Computed values

ZnPb4S5 (R-3m) by HSE06 → calculated lowest direct band-gap energy E_dir 0.923 eV
Fr2MgF4 (I4/mmm), (100) surface, 4.2 Å film by HISS → calculated lowest direct band-gap energy E_dir 7.558 eV
C₇H₉NO₂Se (P1), uniaxial strain ∥ [001]: +1.2% by HSEsol → calculated lowest direct band-gap energy E_dir 5.165 eV
CdZnGeSe₄ (I4̄), uniaxial strain ∥ [100]: -1.2% by optB88-vdW → calculated lowest direct band-gap energy E_dir 0.824 eV
In2Ga2As3Sb (Amm2), on the lattice of In2Ga2P3Sb by HSE06 → calculated lowest direct band-gap energy E_dir 0.359 eV
BiRhBr₆ (C2) by HISS → calculated lowest direct band-gap energy E_dir 3.079 eV, orientationally averaged effective hole mass (harmonic average) 2.456 mₑ
ZnTe (P6₄22), uniaxial strain ∥ [11̄00]: -0.8% by HSEsol → calculated lowest direct band-gap energy E_dir 1.292 eV [expt.: unstrained ZnTe (cubic, F-43m): band gap = 2.25 eV (300 K)]
Cu₃Y₃SeS₅ (P31m) by B3LYP → calculated lowest direct band-gap energy E_dir 2.022 eV
SrInAgSSe₂ (Cmcm) by HSE06 → calculated lowest direct band-gap energy E_dir 1.247 eV
Cd₃SSeTe (P3m1) by r2SCAN → calculated lowest direct band-gap energy E_dir 0.446 eV
Sr₂AlNbO₆ (Fm3̄m), (110) biaxial strain, ε = +0.5% by HSE06 → calculated lowest direct band-gap energy E_dir 4.467 eV
scheelite-type BaWO₄, -3.6% [001] uniaxial strain, lateral dimensions fixed by evGW0@r2SCAN → calculated lowest direct band-gap energy E_dir 7.526 eV
hexagonal GaTe (P6₃/mmc), strained +3.6% in shear between [112̄0] and [11̄00] by LDA (remark: doubtful: the gap is so narrow that the bands may be crossed or inverted) → calculated lowest direct band-gap energy E_dir 0.512 eV [expt.: GaTe (P63/mmc): smallest direct gap = 1.45 eV (film, optical transmission)]
SiC (P3m1), uniaxial strain ∥ [112̄0]: -3% by HLE17 → calculated lowest direct band-gap energy E_dir 3.571 eV [expt.: unstrained SiC (cubic, F-43m): smallest direct gap = 6.0 eV (300 K)]
P2O3 (P21/m) by LDA (VWN) → calculated lowest direct band-gap energy E_dir 3.459 eV
Cu₂HgTiS₄ (I4̄2m), uniaxial strain ∥ [100]: +2.25% by PBEsol → calculated lowest direct band-gap energy E_dir 0.423 eV